CrAlF5 (C2/c, No. 15)
functional: r²SCAN+U+rVV10
D_calc: 3.53 g/cm^3
formation energy ΔE_cp relative to the most competing phases: 19 meV per atom

BiOI (I4/mmm, No. 139)
functional: r²SCAN+rVV10
D_calc: 7.17 g/cm^3
energy of cohesion: 3.36 eV per atom
measured: BiOI (tetragonal, P4/nmm): density = 7.92 g/cm³ (298 K)

K5Te3 (I4/m, No. 87)
functional: PBE
D_calc: 3.08 g/cm^3
formation energy ΔE_cp relative to the most competing phases: 14 meV per atom
energy of cohesion: 2.42 eV per atom

cubic HfO2 (Fm-3m)
functional: PBE
D_calc: 10.71 g/cm^3
average nearest-neighbor distance ⟨d_NN⟩: 2.196 angstrom
lattice constant a: 5.072 angstrom
avg. NN distance at the Hf site (8 neighbors): 2.196 angstrom
measured: density = 10.3 g/cm³ (fluorite, high-temperature phase), a = 5.125 Å (cubic)

MnPtBi (F-43m)
functional: PBE
D_calc: 11.57 g/cm^3
formation energy ΔE_cp relative to the most competing phases: 181 meV per atom
energy of cohesion: 4.12 eV per atom
density of states at the Fermi level: 0.33 per eV per atom

(H3O)Br·H2O (Cm, No. 8)
functional: r²SCAN+rVV10
D_calc: 2.31 g/cm^3
formation energy ΔE_cp relative to the most competing phases: 5 meV per atom
energy of cohesion: 3.28 eV per atom
measured: HBr(H2O)2 (solid, P21/c): density = 2.11 g/cm³ (258 K)

Mn3Ag2O8 (C2, No. 5)
functional: r²SCAN+U
D_calc: 5.71 g/cm^3
formation energy ΔE_cp relative to the most competing phases: 33 meV per atom

Sr3KH3I4 (Pmm2, No. 25)
functional: r²SCAN+rVV10
D_calc: 4.26 g/cm^3
formation energy ΔE_cp relative to the most competing phases: 66 meV per atom
energy of cohesion: 3.16 eV per atom

Cu3Ta5Si5 (Cm, No. 8)
functional: PBE
D_calc: 10.85 g/cm^3
formation energy ΔE_cp relative to the most competing phases: 113 meV per atom
energy of cohesion: 6.04 eV per atom
density of states at the Fermi level: 0.39 per eV per atom

ThSrN2 (I4_1/amd, No. 141)
functional: r²SCAN+rVV10
D_calc: 8.03 g/cm^3
energy of cohesion: 6.03 eV per atom

Fe4Cs5S9 (Immm, No. 71)
functional: r2SCAN
D_calc: 3.47 g/cm^3
energy of cohesion: 3.72 eV per atom

PdNiK2F6 (P4/mmm, No. 123)
functional: r²SCAN+U
D_calc: 4.16 g/cm^3
formation energy ΔE_cp relative to the most competing phases: 18 meV per atom

ordered In0.5Ga0.5 (P4/mmm, No. 123), no spin
functional: r2SCAN
D_calc: 6.92 g/cm^3
energy of cohesion: 2.51 eV per atom
density of states at the Fermi level: 0.395 per eV per atom

V2Eu3O7 (I4/mmm, No. 139)
functional: r2SCAN
D_calc: 7.60 g/cm^3
formation energy ΔE_cp relative to the most competing phases: 13 meV per atom
energy of cohesion: 6.08 eV per atom
density of states at the Fermi level: 1.31 per eV per atom

Ni4YB (P6/mmm, No. 191)
functional: PBE
D_calc: 7.41 g/cm^3
formation energy ΔE_cp relative to the most competing phases: -36 meV per atom
energy of cohesion: 5.40 eV per atom
density of states at the Fermi level: 0.41 per eV per atom

MnNiSbO6 (P4_2nm, No. 102)
functional: r2SCAN
D_calc: 6.08 g/cm^3
energy of cohesion: 4.58 eV per atom
density of states at the Fermi level: 0.088 per eV per atom

LiFeO2 (Pnma)
functional: r²SCAN+U
D_calc: 4.39 g/cm^3
formation energy ΔE_cp relative to the most competing phases: 70 meV per atom
measured: LiFeO2 (cubic, Fm-3m): density = 4.368 g/cm³ (single crystal)

TaO2 (C2221)
functional: r²SCAN+rVV10
D_calc: 10.04 g/cm^3
energy of cohesion: 7.52 eV per atom
density of states at the Fermi level: 0.197 per eV per atom
measured: TaO2 (P42/mnm): density = 9950 kg/m³

RbGaMo2O8 (P-3)
functional: r2SCAN
D_calc: 3.95 g/cm^3
formation energy ΔE_cp relative to the most competing phases: -10 meV per atom
energy of cohesion: 5.30 eV per atom

LiTi2N3 (Cmcm)
functional: r2SCAN
D_calc: 3.60 g/cm^3
formation energy ΔE_cp relative to the most competing phases: 43 meV per atom
energy of cohesion: 5.79 eV per atom

Nb3Pb2TlO10 (P3m1, No. 156)
functional: r2SCAN
D_calc: 7.67 g/cm^3
formation energy ΔE_cp relative to the most competing phases: 17 meV per atom
energy of cohesion: 5.81 eV per atom

Y2HfB6 (R-3m)
functional: PBEsol
D_calc: 7.025 g/cm^3
average nearest-neighbor distance ⟨d_NN⟩: 2.084 angstrom
lattice constant a: 5.586 angstrom
c lattice constant: 11.05 angstrom
mean Y–neighbor distance (12 nearest neighbors): 2.623 angstrom
mean Hf–neighbor distance (12 nearest neighbors): 2.612 angstrom

CsCl-type YAu
functional: PBEsol
D_calc: 10.59 g/cm^3
average nearest-neighbor distance ⟨d_NN⟩: 3.076 angstrom
lattice constant a: 3.552 angstrom
avg. NN distance at the Au site (8 neighbors): 3.076 angstrom
measured: a = 3.559 Å (CsCl type, 298 K)

Sc3AsSe3 (Pm-3m, No. 221)
functional: r2SCAN
D_calc: 4.68 g/cm^3
formation energy ΔE_cp relative to the most competing phases: 109 meV per atom
energy of cohesion: 4.97 eV per atom

CoAgF3 (P2_1/m, No. 11)
functional: r²SCAN+U
D_calc: 5.99 g/cm^3
formation energy ΔE_cp relative to the most competing phases: 13 meV per atom

Rh2Mg2Sr (I4/mmm, No. 139)
functional: r2SCAN
D_calc: 5.41 g/cm^3
energy of cohesion: 3.53 eV per atom
density of states at the Fermi level: 0.36 per eV per atom

marcasite FeS2 (Pnnm, No. 58)
functional: PBEsol
D_calc: 5.103 g/cm^3
average nearest-neighbor distance ⟨d_NN⟩: 2.195 angstrom
lattice constant a: 4.371 angstrom
b lattice parameter: 5.338 angstrom
c lattice constant: 3.347 angstrom
mean S–neighbor distance (4 nearest neighbors): 2.216 angstrom
measured: density = 4.9 g/cm³ (marcasite, mineral specific gravity), a = 4.445, b = 5.425, c = 3.386 Å (diffraction, on the paper's own axes)

Rb2CsSiF7 (P4/mbm, No. 127)
functional: r2SCAN
D_calc: 4.08 g/cm^3
formation energy ΔE_cp relative to the most competing phases: -5 meV per atom
energy of cohesion: 4.51 eV per atom

HgNa2O2 (I4/mmm, No. 139)
functional: r²SCAN+rVV10
D_calc: 6.19 g/cm^3
energy of cohesion: 2.97 eV per atom

InNi4Sr (F-43m, No. 216)
functional: PBE
D_calc: 7.77 g/cm^3
formation energy ΔE_cp relative to the most competing phases: 81 meV per atom
energy of cohesion: 3.89 eV per atom
density of states at the Fermi level: 0.79 per eV per atom

Nb2KO5 (P2_1/m, No. 11)
functional: r2SCAN
D_calc: 4.02 g/cm^3
energy of cohesion: 6.20 eV per atom
density of states at the Fermi level: 0.157 per eV per atom

ZrCu3F13 (Cm, No. 8)
functional: r2SCAN
D_calc: 3.86 g/cm^3
energy of cohesion: 3.97 eV per atom